formula, space group, case, experiment, method, atomic volume [Å^3/atom]
Hf2S3Se3Zr, "Cm, No. 8", -, -, r2SCAN+D3(BJ), 23.9
MgScSn3, "Pbcm, No. 57", -, -, DFT-r2SCAN, 23.7
NaSnBr3, R3c, -, -, r2SCAN+rVV10, 32.4
scandium aluminate (ScAlO3), "P6_3/mmc, No. 194", -, "ScAlO3 (Pnma): volume = 9.30 Å³/atom (293 K, diffraction)", MACE-MPA-0 (machine-learned potential), 11.3
Ac2PaPuN6, P21/c, -, -, DFT-r2SCAN, 15.8
MgPd3, "P6_3/mmc, No. 194", -, -, DFT-r2SCAN, 15.3
Cl6K2NaY, "R-3, No. 148", -, -, DFT-HSE06, 29.7
Ga3Pt2Y2, "C2/m, No. 12", -, -, DFT-r2SCAN, 19.0
AlSb, F-43m, -, volume = 28.86 Å³/atom (diffraction), AFQMC, 28.9
AuSb2U, "P4/nmm, No. 129", -, -, DFT-r2SCAN, 24.7
FeV, "Fd-3m, No. 227", -, FeV (Pm-3m): volume = 12.32 Å³/atom (diffraction), OFR2, 11.8
CrRhPd6, P4/mmm, -1% biaxial strain in the (110) plane, -, MACE-MPA-0 (machine-learned potential), 15.0
Al5Ni4S, "I4/mmm, No. 139", -, -, DFT-r2SCAN, 13.7
Rb3Y3NbS8, R-3m, -, -, r2SCAN+rVV10, 27.6
BeSeTeZn, "Pmm2, No. 25", -, -, DFT-r2SCAN, 22.6
C6H5BrN2O2, Pna21, -, "volume = 11.49 Å³/atom (296 K, diffraction)", r2SCAN+rVV10, 10.8
SrFe2O4, P21/c, -, volume = 14.32 Å³/atom (diffraction), r2SCAN+U, 14.4
AgAuF6Pd, "P4_2nm, No. 102", -, -, DFT-r2SCAN, 15.1
AlCu2GaY, "I4mm, No. 107", -, -, DFT-r2SCAN, 17.1
Ca3Bi2, P-3m1, -, -, r2SCAN+rVV10, 35.0
Cd3Se2Te3Zn2, "R3m, No. 160", -, -, MACE-MPA-0+D3(BJ) (machine-learned potential), 29.9
NiSc2, "Pnma, No. 62", -, -, DFT-r2SCAN, 18.7
CGe3Nb5, "P6_3/mcm, No. 193", -, -, DFT-r2SCAN, 15.3
GaPo2Y, "R-3m, No. 166", -, -, r2SCAN+rVV10, 32.8